A S_Se center in monoclinic B2Cu2S3Se (space group C2, No. 5) (at the chemical potential limit most favorable to the defect) was studied in r2SCAN with HSE06 band edges (remark: Its formation energy is below zero at every Fermi level, so either the crystal takes up this defect in bulk, or a competing phase that would limit it isn't listed), where its formation energy with Fermi level at valence band top (charge 0) equals -0.11 eV, its formation energy with Fermi level at valence band top (charge -1) equals 2.93 eV and its formation energy with Fermi level at valence band top (charge -2) equals 5.46 eV.

Within r2SCAN+rVV10, rhombohedral Ba2GePt (space group R3m, No. 160) is found to have a resistivity times mean free path along worst axis of 110 ×10⁻¹⁶ Ω m².

orthorhombic LaRuSn (space group Pnma, No. 62) was studied in r2SCAN, where its mean Bader basin volume (La) equals 22.7 Å³, its mean Bader basin volume (Ru) equals 23.1 Å³ and its mean Bader basin volume (Sn) equals 24.2 Å³.

rhombohedral HfRu4Zr3 (space group R-3m, No. 166) was studied in r2SCAN, where its shear modulus equals 93.6 GPa, its Young's modulus equals 242 GPa, its Poisson ratio equals 0.29, its density equals 10.3 g/cm³, its hydrostatic bulk modulus equals 196 GPa and its universal anisotropy index equals 0.44.

Within r2SCAN, orthorhombic O3PbZr (space group Imma, No. 74) is found to have a hole mass (along a) of 0.73 m_e, a hole mass (along b) of 0.95 m_e and a hole mass (along c) of 1.0 m_e.

Within r2SCAN+rVV10 with HSE06 band edges, barium zinc fluoride (010) on a titanium dioxide (110) (P42/mnm) substrate is found to have a valence offset (film less substrate) of -2.06 eV and a conduction offset (film less substrate) of 1.73 eV.

Within r2SCAN, a small hole polaron in tetragonal IKO4 (space group I41/a, No. 88) is found to have a trapping energy of 1.07 eV, a level above valence band of 2.98 eV and a distortion energy of 1.91 eV.

Within r2SCAN, orthorhombic AgCuS2 (space group Pmmm, No. 47) is found to have an absorption of a small sphere in water (400 to 700 nm) of 25 μm²/μm³ and an absorption of a small sphere in water (700 to 1350 nm) of 17 μm²/μm³.

Within r2SCAN+rVV10, triclinic AlMoO7P (space group P1, No. 1) is found to have a net magnetic moment of 0.0 μB/atom.

monoclinic O5Pb3Ti (space group P21, No. 4) was studied in the study of doping limits (r2SCAN, against HSE06's band edges), where its n-type doping limit below the conduction-band bottom equals 0.91 eV and its p-type doping limit above the valence-band top equals 0.78 eV.

Within r2SCAN+rVV10, a-Ta0.78Si0.22O2.39 (remark: a learned potential made the glass) is found to have a Cahill-Pohl minimum thermal conductivity at 300 K of 0.77 W/(m K), a Cahill-Pohl minimum thermal conductivity at high temperature of 0.83 W/(m K), a longitudinal speed of sound of 4.08 km/s and a transverse speed of sound of 2.30 km/s.

In the lab, CsGdHgSe3 (Cmcm) shows a volume of 30.58 Å³/atom (153 K, diffraction). orthorhombic CsGdHgSe3 (space group Cmcm, No. 63) was studied in PBE0, where its volume equals 33 Å³/atom.

Within r2SCAN, Sr3AgPtO6 (space group R-3c) (remark: may be too low, without LO-TO splitting) is found to have a highest phonon frequency of 596 cm-1.

monoclinic BaCrO6Te (space group C2, No. 5) was studied in r2SCAN, where its electrons per atom (filled shells, Te 5p) equals 1.2, its band centre from the valence band top (filled shells, Te 5p) equals -5.95 eV, its electrons per atom (filled shells, O 2p) equals 5.0 and its band centre from the valence band top (filled shells, O 2p) equals -3.14 eV.

tetragonal BCo2Ga2Y (space group P4/mmm, No. 123) was studied in r2SCAN, where its nearest neighbours (Co–B) equals 1.97 Å, its nearest neighbours (Co–Ga) equals 2.43 Å and its nearest neighbours (Y–B) equals 2.69 Å.

triclinic Br2PdS (space group P-1, No. 2) was studied in r2SCAN+rVV10, where its energy above hull equals 28 meV/atom, its cohesive energy equals 2.92 eV/atom and its density equals 4.98 g/cm³.

Within r2SCAN, rhombohedral Mg3N2 (space group R-3c, No. 167) (at p = 8 GPa) is found to have a volume of 11 Å³/atom.

As on Se's site in wurtzite MgSe (space group P63mc) was studied in r2SCAN+rVV10 with HSE06 band edges, where its transition level above valence band (+3/+2) equals 0.39 eV, its transition level below conduction band (+3/+2) equals 3.29 eV, its transition level above valence band (+2/+1) equals 0.48 eV, its transition level below conduction band (+2/+1) equals 3.20 eV, its transition level above valence band (+1/0) equals 0.72 eV and its transition level below conduction band (+1/0) equals 2.96 eV.

Within r2SCAN, Ni11As8 (space group P41212) is found to have a states at the Fermi level of 0.48 per eV per atom.

Within r2SCAN+rVV10, monoclinic CeLi2Rb2Se4 (space group C2/m, No. 12) is found to have an elastic constant (C11) of 61.9 GPa, an elastic constant (C12) of 15.1 GPa, an elastic constant (C13) of 19.3 GPa, an elastic constant (C22) of 64.9 GPa, an elastic constant (C23) of 19.0 GPa and an elastic constant (C33) of 47.2 GPa.

rhombohedral C3Hf4N (space group R-3m, No. 166) was studied in r2SCAN, where its formation energy equals -1.3 eV/atom.

A Si_As center in hexagonal AsKRb2 (space group P63/mmc, No. 194) (substituted fraction x = 1/8) was studied in SCAN+rVV10, where its computed gap between filled and empty levels equals 0.000 eV.

Within r2SCAN+rVV10, barium molybdate (001) deposited on molybdenum diselenide (0001) is found to have a work of separation of 0.30 J/m², a shortest distance across of 3.09 Å and an interface dipole of -0.04 eV.

monoclinic GaZn4 (space group C2/m, No. 12) was studied in r2SCAN, where its shear modulus equals 24.7 GPa, its Young's modulus equals 66.6 GPa, its Poisson ratio equals 0.35, its density equals 7.17 g/cm³, its hydrostatic bulk modulus equals 63.7 GPa and its universal anisotropy index equals 8.1.

tetragonal Ba3OSi (space group I4/mcm, No. 140) was studied in r2SCAN, where its formation energy equals -1.4 eV/atom.

monoclinic Ag2BaF8Hf (space group P2/m, No. 10) was studied in r2SCAN, where its field gradient Vzz (Ag) equals 10.4 ×10²¹ V/m², its field gradient's asymmetry (Ag) equals 0.15, its field gradient Vzz (Ba) equals -15.1 ×10²¹ V/m², its field gradient's asymmetry (Ba) equals 0.37, its quadrupole coupling size (Ba) equals 86.0 MHz and its highest NQR line (Ba) equals 44.0 MHz.

Within r2SCAN+U+rVV10, orthorhombic Cl4Ga2Mn (space group Pbam, No. 55) is found to have a distance to the next valence band of its spin of 0.08 eV.

Within r2SCAN+SOC, triclinic AuI7Pb2 (space group P-1, No. 2) (remark: The undoped crystal's own electrons and holes change the coefficient by 10 μV/K or more up to 10¹⁸ per cm³ at 600 K and up to 10¹⁹ at 900 K, and the second set's often at heavier doping and lower temperature too. Those values, of which some even have their sign reversed, hang on the gap, and on giving electrons and holes the same relaxation time. r2SCAN usually makes a gap too narrow. HSE06 gives these bands a gap of 1.29 eV) is found to have a undoped conductivity over relaxation time (best conducting, 600 K) of 0.0087 ×10¹⁸ per Ω m s, a undoped conductivity over relaxation time (best conducting, 900 K) of 0.23 ×10¹⁸ per Ω m s, a undoped conductivity over relaxation time (second, 600 K) of 0.0012 ×10¹⁸ per Ω m s, a undoped conductivity over relaxation time (second, 900 K) of 0.029 ×10¹⁸ per Ω m s, a undoped conductivity over relaxation time (third, 600 K) of 0.00089 ×10¹⁸ per Ω m s and a undoped conductivity over relaxation time (third, 900 K) of 0.024 ×10¹⁸ per Ω m s.

Within SCAN, Ta5Fe (space group Cmmm) is found to have a density of states within about 0.2 eV of the Fermi level of 0.718 states/eV per atom.

Within r2SCAN, rhombohedral NSnZr6 (space group R-3, No. 148) is found to have an absorption of a small sphere in water (400 to 700 nm) of 14 μm²/μm³ and an absorption of a small sphere in water (700 to 1350 nm) of 4.8 μm²/μm³.

Within r2SCAN+rVV10, antimony trisulfide (100) deposited on rhombohedral barium titanate (11-20) is found to have a work of separation of 0.62 J/m², a shortest distance across of 2.35 Å and an interface dipole of 0.54 eV.

Within r2SCAN, trigonal BaO6SbTa (space group P-31c, No. 163) (evaluated at temperature T = 300 K) is found to have a cubic forces at classical thermal displacements percent of harmonic of 14, a four phonon percent of heat carrying phonons scattering of 7 and a tunnelling percent of conductivity of 5.